r2SCAN gives YScO2S (P4mm) a phonon entropy at 50 K of 6.0 J/(mol K), a phonon entropy at 100 K of 25.5 J/(mol K), a phonon entropy at 200 K of 69.5 J/(mol K), a phonon entropy at 298 K of 106.5 J/(mol K), a phonon entropy at 600 K of 184.0 J/(mol K) and a phonon entropy at 1000 K of 245.5 J/(mol K). r2SCAN gives Mg2ZnSb2 (#156) a phonon entropy at 50 K of 33.0 J/(mol K), a phonon entropy at 100 K of 82.5 J/(mol K), a phonon entropy at 200 K of 154.0 J/(mol K), a phonon entropy at 298 K of 200.5 J/(mol K), a phonon entropy at 600 K of 286.0 J/(mol K) and a phonon entropy at 1000 K of 349.0 J/(mol K). r2SCAN+rVV10 predicts that Mg2Ga2Se4S (P-3m1) has a phonon entropy at 50 K of 33.3 J/(mol K), a phonon entropy at 100 K of 99.9 J/(mol K), a phonon entropy at 200 K of 215.1 J/(mol K), a phonon entropy at 298 K of 295.2 J/(mol K), a phonon entropy at 600 K of 446.4 J/(mol K) and a phonon entropy at 1000 K of 559.8 J/(mol K). r2SCAN predicts that SrNbO3 (Pnma) has a phonon entropy at 50 K of 8.0 J/(mol K), a phonon entropy at 100 K of 30.5 J/(mol K), a phonon entropy at 200 K of 75.0 J/(mol K), a phonon entropy at 298 K of 112.0 J/(mol K), a phonon entropy at 600 K of 189.0 J/(mol K) and a phonon entropy at 1000 K of 250.5 J/(mol K). r2SCAN gives Lu2Ru2O7 (Fd-3m) a phonon entropy at 50 K of 18 J/(mol K), a phonon entropy at 100 K of 58 J/(mol K), a phonon entropy at 200 K of 146 J/(mol K), a phonon entropy at 298 K of 222 J/(mol K), a phonon entropy at 600 K of 388 J/(mol K) and a phonon entropy at 1000 K of 522 J/(mol K). r2SCAN predicts that CaLa2TiO6 (#14) has a phonon entropy at 50 K of 17 J/(mol K), a phonon entropy at 100 K of 59 J/(mol K), a phonon entropy at 200 K of 148 J/(mol K), a phonon entropy at 298 K of 222 J/(mol K), a phonon entropy at 600 K of 378 J/(mol K) and a phonon entropy at 1000 K of 501 J/(mol K). r2SCAN+U predicts that Cs2NaMnF6 (#12) has a phonon entropy at 50 K of 42 J/(mol K), a phonon entropy at 100 K of 113 J/(mol K), a phonon entropy at 200 K of 232 J/(mol K), a phonon entropy at 298 K of 316 J/(mol K), a phonon entropy at 600 K of 480 J/(mol K) and a phonon entropy at 1000 K of 605 J/(mol K). r2SCAN+U predicts that CoSnTeO6 (#163) has a phonon entropy at 50 K of 9.0 J/(mol K), a phonon entropy at 100 K of 36.9 J/(mol K), a phonon entropy at 200 K of 100.8 J/(mol K), a phonon entropy at 298 K of 158.4 J/(mol K), a phonon entropy at 600 K of 290.7 J/(mol K) and a phonon entropy at 1000 K of 398.7 J/(mol K). In the lab, BN (P63/mmc) shows a standard entropy of 15 J/(mol K) (298.15 K, evaluated compilation). r2SCAN+rVV10 gives h-boron nitride (BN) (#194) a phonon entropy at 50 K of 0.6 J/(mol K), a phonon entropy at 100 K of 2.6 J/(mol K), a phonon entropy at 200 K of 8.2 J/(mol K), a phonon entropy at 298 K of 14.4 J/(mol K), a phonon entropy at 600 K of 33.4 J/(mol K) and a phonon entropy at 1000 K of 53.6 J/(mol K). r2SCAN gives LiSrP (P63/mmc) a phonon entropy at 50 K of 7.8 J/(mol K), a phonon entropy at 100 K of 27.0 J/(mol K), a phonon entropy at 200 K of 61.2 J/(mol K), a phonon entropy at 298 K of 86.4 J/(mol K), a phonon entropy at 600 K of 135.6 J/(mol K) and a phonon entropy at 1000 K of 173.1 J/(mol K). r2SCAN+U predicts that FeAuF6 (R-3) has a phonon entropy at 50 K of 17.6 J/(mol K), a phonon entropy at 100 K of 59.2 J/(mol K), a phonon entropy at 200 K of 140.8 J/(mol K), a phonon entropy at 298 K of 204.0 J/(mol K), a phonon entropy at 600 K of 332.0 J/(mol K) and a phonon entropy at 1000 K of 431.2 J/(mol K). r2SCAN gives RbZn2(BO3)Cl2 (R32) a phonon entropy at 50 K of 41.4 J/(mol K), a phonon entropy at 100 K of 100.8 J/(mol K), a phonon entropy at 200 K of 191.7 J/(mol K), a phonon entropy at 298 K of 256.5 J/(mol K), a phonon entropy at 600 K of 389.7 J/(mol K) and a phonon entropy at 1000 K of 496.8 J/(mol K).